GLLB-SC predicts that tetragonal ordered Ga$_{0.75}$Al$_{0.25}$Sb (P-4m2, no. 115) has a calculated E$_g$^dir of 0.725 eV. In the lab, SrCd2P2 (P-3m1) shows a band gap of 1.29 eV (a direct gap, at 298 K, by photoluminescence, on a powder). GGA-PBEsol predicts that trigonal SrCd$_2$P$_2$ (P-3m1, no. 164) (on the lattice of CaCd2P2) has a calculated E$_g$^dir of 1.010 eV.